compound & space group & system & method & remark & result & measured \\
\hline
Fe2VO5 & C2/c & - & r2SCAN+U & - & largest altermagnetic splitting 0.45 eV; mean altermagnetic splitting 0.162 eV & - \\
RhCu$_{4}$ intermetallic & I4/m & (1 0 1) surface plane & DFT (r2SCAN) & - & surface energy 1.9 J/m² & - \\
barium yttrium gallium telluride Ba$_{2}$YGaTe$_{5}$ & Cmc2$_{1}$ & Ba$_{Y}$ defect & r2SCAN+rVV10 with HSE06 band edges & further charges may be stable & unpaired electrons (charge 0) 1; unpaired electrons (charge -1) 0.00 & - \\
BiTeS & C2/m & conduction electrons & HSE06 with spin–orbit coupling & - & highest power factor over relaxation time (with a coefficient of at least 100 microvolt per K, 300 K) 31 ×10¹⁰ W/(m K² s) & - \\
Ti$_{4}$CrBi$_{2}$ intermetallic & I4/mcm & (1 1 0) surface plane & r2SCAN+rVV10 & - & surface energy 1.2 J/m² & - \\
barium nickel arsenide BaNi$_{4}$As$_{2}$ & R-3m & - & DFT (r2SCAN) & - & interband ε2 (0.5 eV) 51; interband ε2 (0.75 eV) 34; interband ε2 (1 eV) 29; interband ε2 (1.25 eV) 22; interband ε2 (1.5 eV) 19; interband ε2 (2 eV) 11 & - \\
alpha-Bi$_{2}$O$_{2}$(SeO$_{3}$) & Aem2 & - & r2SCAN and r2SCAN+rVV10 & - & electronic permittivity 4.79; refractive index 2.19; birefringence 0.123; reflectance below the gap 0.139; electronic polarisability 16.8 Å³ per formula unit; highest polar longitudinal frequency 820 cm-1 & - \\
Zr4BN3 & Pm-3m & - & r2SCAN with the coupling to phonons & - & Sommerfeld coefficient γ in r2SCAN, with any correction for spin-orbit coupling 8.80 mJ/(mol K²) & - \\
gadolinium scandium oxide Gd$_{3}$ScO$_{6}$ & R-3 & - & DFT (r2SCAN) & - & thermal pressure at 300 K (a) 3.2 MPa/K; thermal pressure at 300 K (b) 3.2 MPa/K; thermal pressure at 300 K (c) 2.7 MPa/K & - \\
SrMg$_{5}$Y$_{4}$ intermetallic & P4/mmm & V$_{Mg}^{×}$ defect (site 1 of 3), 40-atom cell & DFT-PBEsol & - & density of states within about 0.4 eV of the Fermi level 1.040 states/eV per atom & - \\
zinc cobalt selenide ZnCo$_{2}$Se$_{4}$ & Fd-3m & conduction electrons & r2SCAN with spin–orbit coupling & The undoped crystal's own electrons and holes change the coefficient by 10 μV/K or more up to 10¹⁸ per cm³ at 300 K, up to 10¹⁹ at 600 K and up to 10²⁰ at 900 K, and the second set's often at heavier doping and lower temperature too. Those values hang on the gap, and on giving electrons and holes the same relaxation time. r2SCAN usually makes a gap too narrow. HSE06 gives these bands a gap of 0.91 eV & Seebeck coefficient at 900 K (doping 1e+18 per cm³) -126 μV/K; Seebeck coefficient at 900 K (doping 1e+19 per cm³) -147 μV/K; Seebeck coefficient at 900 K (doping 1e+20 per cm³) -266 μV/K; Seebeck coefficient at 900 K (doping 1e+21 per cm³) -193 μV/K & - \\
hafnium nitride Hf$_{3}$N$_{4}$ & C2/m & - & AM05 & doubtful: it includes the strain energy of another functional's geometry & energy relative to the I-43d structure -13.12 meV/atom & - \\
wurtzite ZnO & - & -1% uniaxial strain along [1-100] & PET-OMAD-S+D3(BJ) (machine-learned potential) & - & lowest optical phonon at the zone centre (negative if imaginary) 81.45 cm⁻¹; mean lattice thermal conductivity at 300 K 33.40 W/(m K); lattice thermal conductivity across the c axis at 300 K 31.33 W/(m K); lattice thermal conductivity along the c axis at 300 K 37.55 W/(m K); mean lattice thermal conductivity at 300 K with a single isotope of each element 36.65 W/(m K) & unstrained ZnO (P63mc): thermal conductivity = 54 W/(m K) (single crystal, along c, 300 K); unstrained ZnO (wurtzite, P63mc): thermal conductivity = 0.54 W/(cm K) (300 K), thermal conductivity = 60 W/(m K) (in the basal plane) \\
lanthanum nickel aluminum sulfide La$_{3}$NiAlS$_{7}$ & P6$_{3}$ & (10-10) surface plane, terminated by a half layer of Ni, with S beneath, from the bulk band edges & DFT (r2SCAN) & - & surface ionization energy 5.6 eV & - \\
Zr$_{2}$PtGa$_{2}$ intermetallic & P4/mbm & - & DFT (r2SCAN) & - & quadrupole coupling size (Ga) 12.9 MHz; highest NQR line (Ga) 7.23 MHz & - \\
C$_{4}$H$_{5}$LiO$_{6}$ & P2$_{1}$ & conduction electrons & HSE06 with spin–orbit coupling & - & Seebeck coefficient at 900 K (doping 1e+18 per cm³) -824 μV/K; Seebeck coefficient at 900 K (doping 1e+19 per cm³) -625 μV/K; Seebeck coefficient at 900 K (doping 1e+20 per cm³) -426 μV/K; Seebeck coefficient at 900 K (doping 1e+21 per cm³) -223 μV/K & - \\
Sc$_{6}$Cu$_{5}$Zn intermetallic & Cmmm & (0 1 0) surface plane, 13.7 Å film & DFT-PBEsol & - & surface energy 1.4 J/m² & - \\
V$_{0.75}$Ti$_{2.25}$O$_{5}$ & P-1 & substitutionally disordered alloy & r2SCAN+U & - & formation energy -3.1 eV per atom & - \\
C$_{5}$H$_{5}$BO$_{4}$ & P2$_{1}$/c & - & r2SCAN+rVV10 & - & volume 9 Å³ per atom & volume = 10.04 Å³/atom (100 K, diffraction) \\
Hf5Te8 & C2/m & - & r2SCAN+rVV10 & - & nearest neighbours (Hf–Te) 2.82 Å & - \\
lithium strontium osmium oxide Li$_{2}$SrOsO$_{6}$ & Fm-3m & - & DFT-PBEsol & - & volume 15 Å³ per atom & - \\
copper nickel selenide CuNiSe$_{3}$ & C2/m & - & DFT (r2SCAN) & - & interband ε2 (0.5 eV) 44; interband ε2 (0.75 eV) 41; interband ε2 (1 eV) 33; interband ε2 (1.25 eV) 33; interband ε2 (1.5 eV) 29; interband ε2 (2 eV) 19 & - \\
strontium vanadium oxide Sr$_{4}$V$_{2}$O$_{9}$ & P-3c1 & - & hybrid DFT (HSE06) & - & calculated band gap 3.5 eV & - \\
perovskite BaZrS3 & Pnma & N on S's site, site 4c at 0.5 0.25 0.56, in the growth that favours it most & r2SCAN+rVV10 with HSE06 band edges & - & formation energy with Fermi level at valence band top (charge +3) -0.06 eV; formation energy with Fermi level at valence band top (charge +2) 0.54 eV; formation energy with Fermi level at valence band top (charge +1) 1.21 eV; formation energy with Fermi level at valence band top (charge 0) 2.33 eV; formation energy with Fermi level at valence band top (charge -1) 3.02 eV & - \\
Rh$_{5}$Ir$_{3}$ intermetallic & P4/mmm & - & DFT (r2SCAN) & - & shear modulus 190 GPa; Young's modulus 474 GPa & - \\
SrHg$_{2}$ intermetallic & Imma & - & DFT (r2SCAN) & - & volume 29 Å³ per atom & volume = 26.81 Å³/atom (diffraction) \\
cubic FeS$_{2}$(100) grown on tetragonal AlGaAs$_{2}$(001) [zincblende (100)] & - & - & r2SCAN+rVV10 & - & shortest distance across 2.40 Å & - \\
LaY$_{2}$MgAu$_{4}$ intermetallic & R-3m & - & DFT (r2SCAN) & - & elastic constant (C11) 115 GPa; elastic constant (C12) 62.9 GPa; elastic constant (C13) 49.7 GPa; elastic constant (C33) 87.7 GPa; elastic constant (C44) 16.2 GPa; elastic constant (C14) 7.8 GPa & - \\
barium iron ruthenium oxide BaFeRuO$_{6}$ & P312 & - & r2SCAN+U & - & largest spin moment within a sphere 3.87 μB & - \\
zinc scandium sulfide ZnSc$_{6}$S$_{4}$ & Cmcm & - & DFT (r2SCAN) & - & unscreened plasma energy of free electrons 2.54 eV; least unscreened plasma energy over polarisations 2.19 eV; lowest plasmon 18.05 eV; plasmonic quality −ε1/ε2 at 633 nm 0.56; sunlight absorbed by an opaque piece 45 %; daylight through a 10 nm film 47 % & - \\
Nb$_{2}$Ga intermetallic & I4/mmm & - & HISS & - & calculated band gap 0.0 eV & - \\
barium platinum americium oxide Ba$_{2}$PtAmO$_{6}$ & C2/m & - & DFT (r2SCAN) & - & electron effective mass 4.30 electron masses & - \\